We ran r2SCAN on Rb3AgPdO4 [C2/m] and found that its average volume per atom is 19 Å³ per atom.
When thorium uranium nitride (ThUN<sub>2</sub>) [I4<sub>1</sub>/amd] is calculated with r2SCAN, the average volume per atom is 16 Å³ per atom.
We ran r2SCAN on LaIr2Al [R-3m] and found that its average volume per atom is 18 Å³ per atom.
We ran LDA on mercury lead fluoride (HgPbF<sub>4</sub>) [P4/mmm] and found that its average volume per atom is 15 Å³ per atom.
We ran r2SCAN on cesium thallium gallium fluoride (Cs<sub>2</sub>TlGaF<sub>6</sub>) [Fm-3m] and found that its average volume per atom is 19 Å³ per atom.
We ran PW91 on zinc-blende CdSe [F-43m] and found that its average volume per atom is 30 Å³ per atom. Measurements on CdSe (P63mc) find a volume of 28.05 Å³/atom (diffraction).
When intermetallic SrMg<sub>2</sub>Bi<sub>2</sub> [P-3m1] is calculated with PBE, the average volume per atom is 33 Å³ per atom.
We ran r2SCAN on chromium sulfide (CrS) [P6<sub>3</sub>/mmc] and found that its average volume per atom is 16 Å³ per atom. In experiments on it, the volume is 14.81 Å³/atom (diffraction).
We ran PBEsol on NiCu2Al [P2/m] and found that its average volume per atom is 12 Å³ per atom.
We ran r2SCAN+rVV10 on rubidium gold tin telluride (RbAuSnTe<sub>3</sub>) [P4cc] and found that its average volume per atom is 36 Å³ per atom.
When MgZnSn [F-43m] is calculated with PBE, the average volume per atom is 24 Å³ per atom.
We ran r2SCAN on L12 La<sub>3</sub>In and found that its average volume per atom is 33 Å³ per atom. Experiment gives it a volume of 32.88 Å³/atom (diffraction).